DFT results

monolayer SnSe on NbS2 by r2SCAN+rVV10 with HSE06 band edges (remark: this method failed a lab check: a barrier's change between two contacts, against spectra) → electron barrier height 1.54 eV, hole barrier height 0.00588 eV
ZrPd₂Au (#139), at 5 gigapascals by PET-OMat-S (machine-learned potential) → minimum optical phonon frequency ω_min at the Γ point (imaginary modes negative) 121.4 cm⁻¹
MgGa₂Se₄ (#166) by vdW-DF3-opt2 → volume per atom 24 A^3/atom
Mg₈Ag (#139) by r2SCAN → bare conduction-electron plasma energy Ep 7.25 eV, unscreened plasma energy (minimum over polarisation directions) 6.95 eV, ħω of the lowest plasmon 10.45 eV, quasi-static Q_LSPR (−ε1/ε2) at 633 nm 2.8, solar-weighted absorptance of an optically thick sample 12 %, light transmittance τv of a 10 nm layer 23 %
Ir₂NiAg₂ (#166) by optPBE-vdW → D(E) averaged from about 0.2 eV below to about 0.2 eV above EF 1.001 states/eV per atom, electron spin polarization in an energy window around EF -13.52 %, largest local magnetic moment (spin contribution) 0.240 μB
KAs₄O₆Cl (#191) by r2SCAN+rVV10 → average Bader volume per K atom 20.5 Å3, average Bader volume per As atom 15.7 Å3, average Bader volume per O atom 15.3 Å3, average Bader volume per Cl atom 32.4 Å3
BaCu3V2O8(OH)2 (P-1) by r2SCAN+U → O–H nearest-neighbor distance 1.01 angstrom, V–O nearest-neighbor distance 1.67 angstrom, Cu–O nearest-neighbor distance 1.90 angstrom, Ba–O nearest-neighbor distance 2.72 angstrom
VIr₃ (#139) by PET-OMat-S (machine-learned potential) → volume per atom 14 A^3/atom [measured: VIr3 (Pm-3m): volume = 13.83 Å³/atom (diffraction)]